{"compound": "FeOCl", "space_group": "Pmmn, No. 59", "method": "B3LYP", "remark": "it relaxed far from the starting structure", "spin magnetic moment of Fe [Bohr magnetons]": 3.87}
{"compound": "hexagonal Fe2P", "method": "MS2", "spin magnetic moment of Fe [Bohr magnetons]": 2.00, "experiment": "ordered moment = 0.92 μB (single crystal, for Fe, 77 K, polarized neutron diffraction at liquid-nitrogen temperature)"}
{"compound": "α-Fe2O3", "space_group": "R-3c, No. 167", "method": "r2SCAN", "spin magnetic moment of Fe [Bohr magnetons]": 3.70, "experiment": "ordered moment = 5 μB (α, corundum, for Fe, approximate, neutron diffraction)"}
{"compound": "filled skutterudite CaFe4Sb12", "method": "optB86b-vdW", "spin magnetic moment of Fe [Bohr magnetons]": 0.57}